When a (103)-oriented tetragonal Li2U3O7(PO4)2 surface [I41/amd] (O-terminated, with Li, UO3 (out of U2O5), O, P, O, UO2 (out of U2O5), O, OP and UO4 beneath, from the bulk band edges) is calculated with r²SCAN, the E_vac − E_VBM is 6.18 eV.
We ran r2SCAN+U+rVV10 on a (111)-oriented cuprite dicopper oxide surface and found that its E_vac − E_VBM is 5.47 eV. In the lab, the (111) surface of Cu2O (Pn-3m) shows a surface ionisation energy of 5.54 eV (cuprite, simple cubic, (111) face, 300 K, photoemission with 6 eV laser light).
We ran HSE06 on a (01-18)-oriented rhombohedral ordered Mg0.5Hg0.5Se surface [R3m] (terminated by HgSe (out of MgHgSe2), with MgHgSe2 beneath, from the bulk band edges) and found that its E_vac − E_VBM is 6.27 eV.
We ran r2SCAN+rVV10 on a (100)-oriented triclinic C10H4O4Pb surface [P-1] (terminated by PbO (out of PbCO3), with a half layer of H, C, O, CO2 (out of PbCO3) and 2 C beneath, from the bulk band edges) and found that its E_vac − E_VBM is 6.02 eV.
When a (100) slab of tetragonal PbCrO4 (lead chromate) [I41/amd] (without spin polarization) is calculated with r2SCAN+rVV10, the E_vac − E_VBM is 7.37 eV.
We ran r²SCAN on a (11-20)-oriented rhombohedral MgZn3GaAsSe4 surface [R3m] and found that its E_vac − E_VBM is 5.71 eV.
We ran HSE06 on a (001)-oriented alpha-Ga4GeO8 surface [C2/m] (O-terminated, with Ga beneath, from the bulk band edges) and found that its E_vac − E_VBM is 9.17 eV.
When a (010)-oriented wolframite-type iron orthoniobate surface (terminated by 2 O, with Fe beneath, from the bulk band edges) is calculated with HSE06, the E_vac − E_VBM is 7.88 eV.
When a sheet of ScSbSe3 (+1.6% biaxial strain in its plane) is calculated with HSE06 (remark: doubtful), the E_vac − E_VBM is 6.66 eV.
When a (110)-oriented half-Heusler YNiBi surface (YNiBi-terminated, with YNiBi beneath, from the bulk band edges) is calculated with r²SCAN, the E_vac − E_VBM is 3.60 eV.
When the (101) surface of K2NaGaP2 [Ibam] (ending in P over K2NaGa, from the bulk band edges) is calculated with r2SCAN+rVV10, the E_vac − E_VBM is 3.58 eV.
When a (100)-oriented cubic GdCu3Fe4O12 surface [Im-3] (terminated by a half layer of O, with a half layer of Fe, a half layer of O and 2 O beneath, from the bulk band edges) is calculated with HSE06, the E_vac − E_VBM is 6.99 eV.
When a (01-12)-oriented delafossite LaCuO2 surface [R-3m] is calculated with r2SCAN+rVV10, the E_vac − E_VBM is 4.14 eV.
When a (001) slab of orthorhombic BaAl2O4 (barium monoaluminate) [P212121] (Ba2O2-terminated, with Al2O3 beneath, from the bulk band edges) is calculated with HSE06, the E_vac − E_VBM is 5.80 eV.
We ran HSE06 on the (001) surface of LuRu3O9 [P21/m] (ending in O over 2 Ru, from the bulk band edges) and found that its E_vac − E_VBM is 6.43 eV.
When the (102) surface of SrGa2Si2O8 [P21/c] (ending in GaO2 over Ga, from the bulk band edges) is calculated with r²SCAN, the E_vac − E_VBM is 7.65 eV.
We ran r2SCAN+rVV10 on the (001) surface of Bi3O2Se3 [I4/mmm] and found that its E_vac − E_VBM is 5.07 eV.
We ran HISS on Cl_{I} (site 1 of 2) in a sheet of ZrI2 (zirconium diiodide) (substitution level 1/24) (remark: doubtful: the step to a band edge, which was taken from another method's bands, may not hold here) and found that its E_vac − E_VBM is 4.51 eV.
We ran HSE06 on a (100)-oriented tetragonal MgBeSn2As4 surface [I-4] (5.8 Å thick film) and found that its E_vac − E_VBM is 5.03 eV.
When a (001)-oriented monoclinic CuNb13O33 surface [C2/m] (terminated by a half layer of NbO, with O beneath, from the bulk band edges) is calculated with r²SCAN, the E_vac − E_VBM is 6.75 eV.
When a (01-12)-oriented rhombohedral CaMoF6 surface [R-3] (F-terminated, with 2 F beneath, from the bulk band edges) is calculated with r2SCAN+U, the E_vac − E_VBM is 7.32 eV.
When a (10-1)-oriented monoclinic Sr3IrO6 surface [P21/c] (O-terminated, with O beneath, from the bulk band edges) is calculated with r²SCAN, the E_vac − E_VBM is 5.10 eV.
When a (100)-oriented tetragonal ordered Cd0.2Zn0.8O surface [I-4] (3.7 Å thick film) is calculated with optPBE-vdW, the E_vac − E_VBM is 6.35 eV.
We ran r2SCAN+U on a (10-1)-oriented triclinic Mn(PO4)F surface [P-1] (O-terminated, with PO beneath, from the bulk band edges) and found that its E_vac − E_VBM is 8.36 eV.
We ran HSE06 on a (001)-oriented triclinic Co3Cr4(PO4)6 surface [P-1] (O-terminated, with Cr, O and P beneath, from the bulk band edges) and found that its E_vac − E_VBM is 7.35 eV.
We ran PBEsol on a (110)-oriented anatase titania surface (6.7 Å thick film) and found that its E_vac − E_VBM is 6.54 eV. Experimentally, TiO2 (anatase, I41/amd) has a surface ionisation energy of 7.3 eV (valence band maximum relative to vacuum).
We ran HSE06+D3 on a nanosheet of rhombohedral Bi2Te3 (bismuth(III) telluride) [R3m] (layer count 2) and found that its E_vac − E_VBM is 5.42 eV. As measured, Bi2Te3 (R-3m) has a surface ionisation energy of 5.3 eV (photoemission threshold).
When a (0001)-oriented rhombohedral AgCu3O2 surface [R-3m] (O-terminated, with AgCu3 beneath, from the bulk band edges) is calculated with r²SCAN, the E_vac − E_VBM is 5.13 eV.
When the (010) surface of C10H12Br4N2Pb [C2/m] (ending in 2 H over 2 C, C2H2, 2 C and N2H2Br2, from the bulk band edges) is calculated with HSE06, the E_vac − E_VBM is 4.23 eV.
When a (001)-oriented orthorhombic Ca3Cu2O5 surface [Immm] (O-terminated, with Ca beneath, from the bulk band edges) is calculated with HSE06, the E_vac − E_VBM is 4.72 eV.
We ran r²SCAN on a (001)-oriented zeta-niobia surface (O-terminated, with O beneath, from the bulk band edges) and found that its E_vac − E_VBM is 8.15 eV. Measurements on Nb2O5 (phase not stated) find a surface ionisation energy of 7.79 eV.
When the (010) surface of Co(C4H6N8)(N3)2 [P-1] (ending in 2 N over CH2N (out of CH2N4) and N, from the bulk band edges) is calculated with r2SCAN+rVV10, the E_vac − E_VBM is 5.26 eV.